DFT results

## tetragonal Cr₂B
GGA-PBEsol results
lowest zone-center optical phonon frequency (negative if imaginary): 19.85 cm⁻¹
orientation-averaged linear thermal expansion coefficient αL(300 K): 5.975 ppm/K
Grüneisen coefficient at a temperature of 300 K: 1.585
Cp(300 K): 59.28 J/(mol K)
S_298.15: 50.79 J/(mol K)
measured: Cr2B (phase not stated): linear thermal expansion coefficient = 14.2 10⁻⁶/K (300 to 1300 K), heat capacity = 57.9 J/(mol K) (298 K)

## Ti2TaGe2 (space group P4/mbm), element: Ge
PBEsol, harmonic, at constant volume results
harmonic Cv(298 K) from PBEsol: 114.0 J/(mol K)

## cubic B₄Sb₃P (space group P-43m)
GGA-PBEsol results
orientation-averaged linear thermal expansion coefficient αL(300 K): 4.333 ppm/K
Grüneisen coefficient at a temperature of 300 K: 0.838
Cp(300 K): 143.44 J/(mol K)
S_298.15: 145.36 J/(mol K)

## hexagonal close-packed Mg
PET-OMAD-S (machine-learned potential) results
lowest zone-center optical phonon frequency (negative if imaginary): 127.1 cm⁻¹
orientation-averaged linear thermal expansion coefficient αL(300 K): 27.09 ppm/K
basal-plane linear expansion coefficient α⊥ at 300 K: 27.73 ppm/K
c-axis coefficient of thermal expansion (CTE) at 300 K: 25.81 ppm/K
Grüneisen coefficient at a temperature of 300 K: 1.657
Cp(300 K): 24.44 J/(mol K)
measured: linear thermal expansion coefficient = 26 10⁻⁶/K (hcp, 273 to 373 K), linear thermal expansion coefficient = 27.1 10⁻⁶/K (in the basal plane, 293 K), linear thermal expansion coefficient = 26.4 10⁻⁶/K (hcp, single crystal, along c, 293 to 373 K), Grüneisen parameter = 1.5, heat capacity = 25 J/(mol K) (300 K)

## LuPd2Sn (space group Fm-3m)
GGA-PBEsol results
lowest zone-center optical phonon frequency (negative if imaginary): 78.56 cm⁻¹
orientation-averaged linear thermal expansion coefficient αL(300 K): 15.92 ppm/K
Grüneisen coefficient at a temperature of 300 K: 2.811
Cp(300 K): 102.84 J/(mol K)
S_298.15: 183.80 J/(mol K)

## Zn2SeTe (space group R3m)
PET-OMAD-S (machine-learned potential) results
S_298.15: 155.04 J/(mol K)

## orthorhombic NbPtSi (space group Pnma)
PBEsol, quasi-harmonic to first order, at constant pressure, with the electrons' part, if any results
Cp at 300 K (PBEsol): 69.6 J/(mol K)

## B2 YIn (space group Pm-3m)
GGA-PBEsol results
orientation-averaged linear thermal expansion coefficient αL(300 K): 15.04 ppm/K
Grüneisen coefficient at a temperature of 300 K: 1.790
Cp(300 K): 50.54 J/(mol K)
S_298.15: 87.94 J/(mol K)

## LiTl2CuS2 (space group P-4m2), element: Cu
a learned potential, harmonic, on a structure that the potential relaxed and DFT didn't results
first phononic band gap edge ratio from a machine-learned interatomic potential (upper/lower, 1 when there is no gap): 1.21
ZPE (MLIP): 29.9 meV/atom
harmonic lattice entropy at 298 K from ML force field phonons: 247.8 J/(mol K)
centroid of the Cu partial VDOS from a machine-learned force field (MLFF): 101 cm⁻¹
1D u_rms (Cu, 298 K, ML potential): 0.158 Å

## HfGeS (space group P4/nmm), element: Ge
a learned potential, harmonic, at constant volume, on a structure that the potential relaxed and DFT didn't results
lattice specific heat Cv at 298 K (harmonic phonons, ML potential): 68.7 J/(mol K)

## Li2NiO2 (space group P-3m1)
harmonic phonons (r²SCAN, with PBE+U's Born charges) results
first phonon band gap edge ratio from r2SCAN (upper/lower, 1 when there is no gap): 1
upper limit of the r2SCAN phonon spectrum: 728 cm⁻¹
min. optical phonon freq. at Γ (DFT-r2SCAN, neg. if imag.): 277 cm⁻¹
harmonic heat capacity CV at 298 K (r2SCAN): 90.0 J/(mol K)

## tetragonal Mo₅Re₃ (space group P-4m2)
PBEsol, harmonic, at constant volume results
harmonic Cv(298 K) from PBEsol: 188.8 J/(mol K)

## brannerite-type ThTi₂O₆, element: Th
PBEsol, harmonic results
ω_upper/ω_lower for the first phonon band gap (PBEsol, 1 if none): 1
ZPE (PBEsol): 66.1 meV/atom
vibrational contribution to the entropy at T = 298 K from DFT-PBEsol: 178.2 J/(mol K)
harmonic Cv(298 K) from PBEsol: 171.9 J/(mol K)
Th-projected mean phonon frequency from PBEsol: 113 cm⁻¹
PBEsol rms displacement of Th along one axis at 298 K: 0.082 Å

## pyrite-type NiAs₂
PET-OMAD-S (machine-learned potential) results
lowest zone-center optical phonon frequency (negative if imaginary): 96.89 cm⁻¹
orientation-averaged linear thermal expansion coefficient αL(300 K): 8.789 ppm/K
Grüneisen coefficient at a temperature of 300 K: 1.311
Cp(300 K): 70.05 J/(mol K)
S_298.15: 89.10 J/(mol K)

## V6NiGa (space group Pm-3), double counting: fixed, kelvin: 600
PBEsol+DMFT at 600 K with a fixed double counting results
magnetic-ion character at the poorer band edge in DMFT, set to 0 if gapless or if a wide band determines the gap: 0.0 %
electronic heat capacity coefficient by DMFT: 59.2 mJ/(mol K²)

## lime (CaO)
PET-OMAD-S (machine-learned potential) results
orientation-averaged linear thermal expansion coefficient αL(300 K): 12.03 ppm/K
Grüneisen coefficient at a temperature of 300 K: 1.527
Cp(300 K): 43.12 J/(mol K)
S_298.15: 41.36 J/(mol K)
measured: linear thermal expansion coefficient = 13.6 10⁻⁶/K (NaCl type, mean coefficient on heating, labelled alpha-1000), Grüneisen parameter = 1.19 (lime, 298 K), heat capacity = 42 J/(mol K) (298.15 K, evaluated compilation), standard entropy = 9.5 cal/(mol K) (cubic)

## xenotime YPO₄
PET-OMAD-S (machine-learned potential) results
S_298.15: 94.56 J/(mol K)
measured: standard entropy = 93.84 J/(mol K) (298.15 K, experimental value quoted from Gavrichev et al. 2010)

## fluorite-type PtSn₂
PET-OMAD-S (machine-learned potential) results
lowest zone-center optical phonon frequency (negative if imaginary): 128.4 cm⁻¹
orientation-averaged linear thermal expansion coefficient αL(300 K): 12.69 ppm/K
Grüneisen coefficient at a temperature of 300 K: 1.952
Cp(300 K): 74.61 J/(mol K)
S_298.15: 132.66 J/(mol K)

## rock-salt InTe
GGA-PBEsol results
orientation-averaged linear thermal expansion coefficient αL(300 K): 19.86 ppm/K
Grüneisen coefficient at a temperature of 300 K: 2.044
Cp(300 K): 51.64 J/(mol K)
S_298.15: 99.84 J/(mol K)
measured: InTe (I4/mcm): heat capacity = 50.68 J/(mol K) (298.15 K, adiabatic calorimetry), standard entropy = 102 J/(mol K) (298.15 K, adiabatic calorimetry)

## LiYZnN2 (space group P3m1), element: Zn
r²SCAN, harmonic, at constant volume results
harmonic heat capacity CV at 298 K (r2SCAN): 97.5 J/(mol K)

## half-Heusler YNiSb
PET-OMAD-S (machine-learned potential) results
orientation-averaged linear thermal expansion coefficient αL(300 K): 10.68 ppm/K
Grüneisen coefficient at a temperature of 300 K: 1.606
Cp(300 K): 72.48 J/(mol K)
S_298.15: 103.11 J/(mol K)

## trigonal GeSi₂ (space group P3m1)
GGA-PBEsol results
S_298.15: 70.98 J/(mol K)

## rhombohedral Na₂Mg₃Cl₈ (space group R-3m)
PET-MAD corrected by r²SCAN+rVV10, by thermodynamic integration results
m.p.: 784 K
heat of fusion by a potential corrected by DFT: 124 kJ/mol
solid-to-liquid volume change predicted by a DFT-corrected ML potential: 10.3 %

## zinc-blende BeS
PET-OMAD-S (machine-learned potential) results
orientation-averaged linear thermal expansion coefficient αL(300 K): 5.746 ppm/K
Grüneisen coefficient at a temperature of 300 K: 0.753
Cp(300 K): 36.38 J/(mol K)
S_298.15: 30.68 J/(mol K)
measured: heat capacity = 7.961 cal/(mol K) (298 K), standard entropy = 34 J/(mol K) (298 K)